Computed values

r2SCAN with spin–orbit coupling predicts that YAg3S3 (R-3) has a relaxation-time-normalized electrical conductivity of the undoped crystal at 900 K of 0.00019 ×10¹⁸ per Ω m s.
DFT (PBEsol) predicts that CaMg2BiAs (P3m1) has a formation energy per atom of -0.72 eV atom⁻¹.
DFT (r2SCAN) gives gadolinium pyrogermanate (P1) an upper-bound estimate of the polarization reversal barrier Eb of 52.4 meV per atom, an upper bound to the double-well depth of the polar distortion of 5.5 meV per atom, an upper limit of the intrinsic coercive field of 294 MV/cm and an energy difference ΔE (non-polar reference minus polar structure) of 5.5 meV per atom.
HISS gives Cs2NiRhS4 (P2/m) (1/1 SL) a volume per atom of 22.3 Å³ per atom.
r2SCAN+rVV10 predicts that rhombohedral LiTaO3(11-20) covered by fcc Cu(111) has a shortest distance across the interface of 1.95 Å and an interface dipole potential step ΔV of 0.788 eV.
DFT (r2SCAN) gives SrCaCuAu (Amm2) a total DOS at the Fermi energy calculated with SOC of 0.60 per eV per atom.
DFT (r2SCAN) gives Sr2Rh2Zn3 (C2/m) an ωp of 3.83 eV, a root-mean-square Fermi velocity of 5.27 ×10⁵ m/s, a ρ0λ product of 18.5 ×10⁻¹⁶ Ω m², a ħω_p,min of 2.89 eV, a maximum Drude plasma frequency of 4.46 eV and a resistivity × MFP along the best axis of 14.9 ×10⁻¹⁶ Ω m².
HSE06+D3 predicts that C8H10O4 (P21) has a lattice parameter a of 5.320 Å, a cell parameter along the b axis of 12.75 Å, a lattice parameter c of 6.013 Å, a density of 1.521 g/cm3, an average nearest-neighbor distance of 1.138 Å and an interaxial angle β in the conventional cell of 114.4 deg. In the lab, C8H10O4 (P21) shows a = 5.388, b = 12.812, c = 6.044 Å (291 K, X-ray diffraction, on the paper's own axes).
r2SCAN+U gives AlWO4 (Cmmm) (remark: Two compounds that might be among its lowest competing phases, W8O21 (from the Materials Project, space group Pbam, with 116 atoms in its primitive cell) and W25O73 (from the Materials Project, space group P2/c, with 196 atoms in its primitive cell), went uncalculated, so the energy above the hull may be too low) an energy above hull (E_hull) of 7 meV per atom.
DFT (r2SCAN) gives BaBi2Al4O12 (I4/m) a bulk modulus K of 145 GPa.
r2SCAN+rVV10 gives ordered W0.5Mo0.5Se1.5S0.5 (P-6m2) (evaluated at temperature T = 300 K) a force from third-order IFCs as % of that from second-order IFCs at classical thermal displacements of 12, a percentage of the inverse lifetime of heat-carrying phonons due to four-phonon collisions of 2 and a coherence contribution to lattice thermal conductivity in percent of 0.00.
hybrid DFT (HSE06) gives ordered Rb2PtAs0.5P0.5 (Amm2) a max. abs. magnetic moment per P atom (within atomic spheres) of 0.17 Bohr magnetons and a max. abs. magnetic moment per Pt atom (within atomic spheres) of 0.14 Bohr magnetons.
r2SCAN+rVV10 gives glassy TiLaNbOx (Ti:La:Nb = 79:13:8) (remark: a learned potential made the glass) a density of 4.446 g/cm3, a Young's modulus (Y) of 115.441 GPa, a mean cationic coordination number ⟨CN⟩ of 6.010, a mean nearest-neighbour bond distance of 2.046 Å and a ΔE_form of -3.346 eV atom⁻¹.
r2SCAN+rVV10 with HSE06 band edges gives a Cu(La) center in La3Cu3Bi4 (I-43d) (remark: further charges may be stable) a (1-/0) thermodynamic transition level above the valence band edge of 0.01 eV, a (1-/0) thermodynamic transition level below the conduction band edge of 0.52 eV, a (2-/1-) thermodynamic transition level above the valence band edge of 0.06 eV and a (2-/1-) thermodynamic transition level below the conduction band edge of 0.48 eV.
DFT (r2SCAN) gives MgGaF5 (Immm) a conduction-band effective mass of 0.53 mₑ.
SCAN predicts that Sc6Al2NO (Fm-3m) has a volume per atom of 16.9 Å³ per atom.
r2SCAN+U predicts that MgNiMn3O8 (R-3m) (at 300 K) has a lattice contribution to the thermal conductivity along a within one grain of size 100 nm of 13 W/mK, a κL along b in a single 100 nm grain of 13 W/mK and a c-axis lattice thermal conductivity of a single 100 nm grain of 5.4 W/mK.
DFT (r2SCAN) gives TlTa3O6(SeO3)2 (P-3m1) (remark: has imaginary modes) a maximum imaginary frequency in the phonon spectrum (given as negative) of -50 cm^-1 and a highest phonon frequency ω_max of 1039 cm^-1.
r2SCAN+rVV10 gives RbLiPaS3 (Cmcm) an electron DOS effective mass of 11 mₑ, an effective density of states in the conduction band at 300 K of 9.1e+20 cm^-3, an energy separation to the next conduction band of the same spin of 0.00 eV, a hole DOS mass mdh of 25 mₑ, a 300 K effective density of valence-band states NV of 3.2e+21 cm^-3 and a VB1–VB2 splitting in the spin channel of the VBM of 0.00 eV.
DFT (r2SCAN) gives YPt2AlSi (P4/nmm) a total DOS at the Fermi energy calculated with SOC of 0.52 per eV per atom and a binding energy per atom relative to free atoms (SOC included) of 5.73 eV atom⁻¹.
DFT (r2SCAN) predicts that LaAu4Al (Cmmm) has an ε″ (interband, 0.5 eV) of 87, an ε″ (interband, 0.75 eV) of 47, an ε″ (interband, 1 eV) of 27, an ε″ (interband, 1.25 eV) of 20, an ε″ (interband, 1.5 eV) of 16 and an ε″ (interband, 2 eV) of 9.7.
r2SCAN+U gives BaFe2O4 (P6322) a mh (∥ ab) of 3.6 mₑ and a c-axis hole effective mass of 21 mₑ.
hybrid DFT (HSE06) gives LiAgGa2Te4 (I-4) (+3.6% strain applied along the [110] axis) a softest optical mode frequency at q = 0 (negative if unstable) of 39.06 cm^-1.
r2SCAN+U+rVV10 shifted to the HSE06 gap predicts that InGa2TiBr6 (P-1) has a real part of the refractive index at 589 nm with the electric field 38° off the a axis of 2.58, a refractive index at 589 nm for light polarized at 51° to b of 3.26 and a n (λ = 589 nm, E at 19° to c) of 2.98.
hybrid DFT (HSE06) gives the La(Hf)-Y(Hf) complex in baddeleyite-type hafnium oxide a defect magnetic moment μ in the q = -2 state of 0 Bohr magnetons.
r2SCAN+rVV10 predicts that CaSn2S4 (Pnma) has an energy above hull (E_hull) of 79 meV per atom, a cohesive energy of 4.07 eV atom⁻¹, a density of 3.56 g/cm3 and a DFT+SOC formation energy of -0.998 eV atom⁻¹.
DFT (r2SCAN) predicts that Li3LaU2Se6 (C2/m) has a Li–Se nearest-neighbor distance of 2.83 Å, a U–Se nearest-neighbor distance of 2.94 Å and a La–Se nearest-neighbor distance of 3.00 Å.
DFT (r2SCAN) predicts that BaMg2Ag2 (I4/mmm) has a CIE 1976 lightness of 88, an a* coordinate in CIELAB color space of 1, a CIE b* of 0.00 and a chroma C* of 1.
r2SCAN+rVV10 gives rhombohedral LaCuO2(01-12) covered by trigonal SnS2(0001) an interfacial work of separation of 0.50 J/m², a shortest distance across the interface of 3.26 Å and an interface dipole potential step ΔV of 1.23 eV.
DFT (r2SCAN) predicts that CsZr2(AsO4)3 (R-3c) has a square root of the per-axis mean-square displacement (MSD) of Cs at 0 K of 0.053 Å, a square root of the per-axis mean-square displacement (MSD) of Zr at 0 K of 0.034 Å, a square root of the per-axis mean-square displacement (MSD) of As at 0 K of 0.035 Å and a square root of the per-axis mean-square displacement (MSD) of O at 0 K of 0.066 Å.
r2SCAN+rVV10 with HSE06 band edges gives an Ir(111)/ZrSiO4(100) (zircon type) stack a Schottky barrier Φn of 2.54 eV.
r2SCAN+rVV10 predicts that C18H8O2S2 (P21/c) has a conduction-band effective mass of 1.30 mₑ.